Calculated properties

When LiZnSBr [P3m1] is calculated with PBEsol, the long-wavelength refractive index (mean over directions) is 2.087 and the birefringence (extraordinary less ordinary index) is -0.144.

We ran HSE06 on ScCo2Sn [Fm-3m] (at 10 GPa) and found that its density of states within about 0.2 eV of the Fermi level is 0.638 states/eV per atom, its spin polarisation near the Fermi level is -64.84 % and its largest spin moment on one atom is 1.661 μB. In experiments on ScCo2Sn (Fm-3m) at ambient pressure, the ordered moment is 0.55 μB (for Co, magnetization at 5 K).

When SrMg5As4 [P-3m1] is calculated with rMS-RPBEl, the mean electron effective mass is 0.37 m_e.

We ran r2SCAN+rVV10 with HSE06 band edges on a magnesium-on-indium antisite defect in AgMg2InTe4 [I-42m] (defect formation energy minimized over growth conditions) and found that its formation energy with Fermi level at valence band top (charge 0) is 1.14 eV and its formation energy with Fermi level at valence band top (charge -1) is 1.29 eV.

We ran r2SCAN+rVV10 on Na2MgZr2Se6 [C2/m] and found that its hole mass (along b) is 0.41 m_e, its hole mass (along a) is 0.41 m_e and its hole mass (normal to the ab plane) is 6.8 m_e.

When a SrCd2As2(10-12) slab [P-3m1] (top layer a half layer of Sr, then Cd, from the bulk band edges) is calculated with r2SCAN+rVV10, the surface ionization energy is 3.47 eV.

When F-43m SiGe (110) on top of Pna2_1 MgSiN2 (100) is calculated with r2SCAN+rVV10 with HSE06 band edges, the valence offset (film less substrate) is 2.75 eV and the conduction offset (film less substrate) is -1.83 eV.

When TbPt2Sn [P6_3/mmc] is calculated with r2SCAN, the density is 13.71 g/cm³, the energy above competing phases is -26 meV/atom and the states at Fermi level is 0.45 per eV per atom.

We ran r2SCAN with HSE06's shift on amorphous Zn0.52In0.26Sn0.15Si0.07O1.35 (remark: a learned potential made the glass) and found that its refractive index at 633 nm is 2.043.

When Fr2IF [P4/nmm] is calculated with r2SCAN+rVV10, the distance to the next valence band is 0.00 eV.

When Cu16In7VO32 [C2] is calculated with r2SCAN+U, the volume is 10.2 Å³/atom.

We ran r2SCAN+rVV10 on BaAgScSe3 [Cmcm] and found that its mean Bader basin volume (Ag) is 19.3 Å³, its mean Bader basin volume (Ba) is 26.3 Å³, its mean Bader basin volume (Sc) is 11.3 Å³ and its mean Bader basin volume (Se) is 31.2 Å³.